At the r²SCAN level, TiVGa2 (P4/mmm) shows a formation energy relative to the convex hull of 3 meV per atom, a crystal binding energy relative to isolated atoms of 4.18 eV/atom, an electronic DOS g(E_F) of 0.39 per eV per atom, a bare linear specific-heat coefficient γ_b of 3.68 mJ/(mol K²) and a mass density of 6.67 g cm⁻³.

At the r²SCAN level, ScPtCa2O6 (P2_1/c, monoclinic) shows a formation energy relative to the convex hull of 17 meV per atom, a crystal binding energy relative to isolated atoms of 5.61 eV/atom, an electronic DOS g(E_F) of 0.43 per eV per atom, a bare linear specific-heat coefficient γ_b of 10.1 mJ/(mol K²), a mass density of 5.79 g cm⁻³ and a formation energy per atom including spin-orbit coupling of -2.538 eV/atom.

According to r²SCAN, harmonic, Nb4SiC2 (Cmcm, orthorhombic) has a ratio of upper to lower edge energy of the lowest-energy phonon gap with the r2SCAN meta-GGA (taken as 1 if gapless) of 1.14, a zero-point energy (ZPE) calculated with r2SCAN of 60.9 meV per atom and a S_vib(298 K, r2SCAN) of 142.8 J/(mol K).

At the r²SCAN, quasi-harmonic to first order, at constant pressure, with the electrons' part, if any level, InZnEu (Pnma, orthorhombic) shows a constant-pressure heat capacity C_p at room temperature computed with the r2SCAN functional of 77.1 J/(mol K).

According to r²SCAN, Bi2Ni4Hf3Sb2 (I-42m, tetragonal) has a phonon entropy at 50 K of 41 J/(mol K), a phonon entropy at 100 K of 133 J/(mol K), a phonon entropy at 200 K of 285 J/(mol K), a phonon entropy at 298 K of 386 J/(mol K), a phonon entropy at 600 K of 573 J/(mol K) and a phonon entropy at 1000 K of 712 J/(mol K).

At the r²SCAN+U level, MnF4 (I41/a) shows an isochoric heat capacity C_V at T = 50 K of 15.5 J/(mol K), an isochoric heat capacity C_V at T = 100 K of 42.0 J/(mol K), an isochoric heat capacity C_V at T = 200 K of 78.0 J/(mol K), an isochoric heat capacity C_V at T = 298 K of 96.5 J/(mol K), an isochoric heat capacity C_V at T = 600 K of 116.0 J/(mol K) and an isochoric heat capacity C_V at T = 1000 K of 121.5 J/(mol K).

According to r²SCAN+rVV10, B5C90N5 glass (3.092 g/cm3) (remark: a learned potential made the glass) has a S_vib at room temperature of 0.463 k_B per atom and a zero-point energy (ZPE) of 168 meV per atom.

At the r²SCAN level, ScAuGa2 (Cmcm) shows a formation energy relative to the convex hull of 4 meV per atom, a crystal binding energy relative to isolated atoms of 3.90 eV/atom, an electronic DOS g(E_F) of 0.40 per eV per atom, a bare linear specific-heat coefficient γ_b of 3.76 mJ/(mol K²), a mass density of 9.01 g cm⁻³ and a formation energy per atom including spin-orbit coupling of -0.640 eV/atom.

At the r²SCAN level, AlZnMgCa (F-43m, cubic) shows a formation energy relative to the convex hull of 112 meV per atom, a crystal binding energy relative to isolated atoms of 2.36 eV/atom, an electronic DOS g(E_F) of 0.27 per eV per atom, a bare linear specific-heat coefficient γ_b of 2.52 mJ/(mol K²) and a mass density of 3.08 g cm⁻³.

At the r²SCAN level, Na3Y3B4O12 (P6_3mc, hexagonal) shows a phonon entropy at 50 K of 26 J/(mol K), a phonon entropy at 100 K of 106 J/(mol K), a phonon entropy at 200 K of 271 J/(mol K), a phonon entropy at 298 K of 407 J/(mol K), a phonon entropy at 600 K of 706 J/(mol K) and a phonon entropy at 1000 K of 959 J/(mol K).

At the r²SCAN, harmonic level, HfGeC6 (P6_3mc, hexagonal) shows a ratio of upper to lower edge energy of the lowest-energy phonon gap with the r2SCAN meta-GGA (taken as 1 if gapless) of 1.02, a zero-point energy (ZPE) calculated with r2SCAN of 91.9 meV per atom and a S_vib(298 K, r2SCAN) of 178.4 J/(mol K).

According to PBEsol+DMFT, AlTiZr2 (Fm-3m, cubic) has an electronic specific heat coefficient of 33.372 mJ/(mol K²).

At the PBEsol+DMFT level, Ni2ZrGe (P6_3/mmc, hexagonal) shows an electronic specific heat coefficient of 9.552 mJ/(mol K²).

According to PBEsol+DMFT, V4CoTiHf2Ge4 (Amm2, orthorhombic) (at 5 GPa) has an electronic specific heat coefficient of 19.39 mJ/(mol K²).

At the r²SCAN level, BaRh2GaSn (I4mm) shows a formation energy relative to the convex hull of 21 meV per atom, a crystal binding energy relative to isolated atoms of 4.49 eV/atom, an electronic DOS g(E_F) of 0.38 per eV per atom, a bare linear specific-heat coefficient γ_b of 4.40 mJ/(mol K²), a mass density of 7.78 g cm⁻³ and a formation energy per atom including spin-orbit coupling of -0.684 eV/atom.

At the r²SCAN level, Zn3Pd3Si (R-3m, rhombohedral) shows a formation energy relative to the convex hull of 101 meV per atom, a crystal binding energy relative to isolated atoms of 3.46 eV/atom, an electronic DOS g(E_F) of 0.32 per eV per atom, a bare linear specific-heat coefficient γ_b of 5.25 mJ/(mol K²) and a mass density of 8.51 g cm⁻³.

At the r²SCAN+rVV10 level, Ni5SiS2 (I4/mmm, tetragonal) shows a formation energy relative to the convex hull of 7 meV per atom, a crystal binding energy relative to isolated atoms of 4.91 eV/atom, an electronic DOS g(E_F) of 0.40 per eV per atom, a bare linear specific-heat coefficient γ_b of 7.52 mJ/(mol K²) and a mass density of 6.14 g cm⁻³.

At the PET-MAD, harmonic, on a structure that the potential relaxed and DFT didn't level, In2PtSe5 (I-4m2, tetragonal) shows an upper edge divided by lower edge of the lowest-frequency gap in the phonon spectrum computed with a machine-learning force field (1 without a gap) of 1, a zero-point energy from a machine-learned potential of 25.9 meV per atom and a vibrational entropy at 298 K from a machine-learning potential of 308.0 J/(mol K).

At the r²SCAN level, Fe3CuSb12 (R-3) shows a formation energy relative to the convex hull of 47 meV per atom, a crystal binding energy relative to isolated atoms of 2.98 eV/atom, an electronic DOS g(E_F) of 0.016 per eV per atom, a bare linear specific-heat coefficient γ_b of 0.6 mJ/(mol K²), a mass density of 7.30 g cm⁻³ and a formation energy per atom including spin-orbit coupling of 0.050 eV/atom.

At the PBEsol+DMFT level, RhScBaO6 (P-31c, trigonal) (-3% biaxial strain in the (0001) plane, other dimensions held) shows an electronic specific heat coefficient of 18.585 mJ/(mol K²).

As measured, VSrO3 (Pm-3m) has a Sommerfeld coefficient of 8.2 mJ/(mol K²) (from about 0.5 to 20 K, by heat-pulse calorimetry, on a polycrystal). At the PBEsol+DMFT at 600 K, paramagnetic level, cubic VSrO3 shows a m*/m_band (DMFT) of 1.65, a Sommerfeld constant per formula unit calculated within DMFT of 7.8 mJ/(mol K²), a maximum DMFT instantaneous local moment √⟨m_z²⟩ of 1.58 Bohr magnetons, a maximum persistent local magnetic moment along one axis in the paramagnetic state (DMFT) of 0.39 Bohr magnetons and a PM-phase electronic gap within DMFT of 0.0 eV.

At the r²SCAN level, IrNiNb6 (Pm-3, cubic) shows a formation energy relative to the convex hull of 30 meV per atom, a crystal binding energy relative to isolated atoms of 6.57 eV/atom, an electronic DOS g(E_F) of 0.72 per eV per atom, a bare linear specific-heat coefficient γ_b of 13.52 mJ/(mol K²), a mass density of 10.05 g cm⁻³ and a formation energy per atom including spin-orbit coupling of -0.283 eV/atom.

At the r²SCAN, harmonic, at constant volume level, Sn4TiO10 (P-42_1m, tetragonal) shows a harmonic vibrational heat capacity at 298 K calculated with r2SCAN of 278 J/(mol K).

According to r²SCAN, SmCeN2 (R-3m, rhombohedral) has a formation energy relative to the convex hull of 0.0 meV per atom, an electronic DOS g(E_F) of 0.52 per eV per atom, a bare linear specific-heat coefficient γ_b of 4.88 mJ/(mol K²), a mass density of 8.17 g cm⁻³ and a net magnetic moment excluding Sm 4f moments of 0.00 μB per formula unit.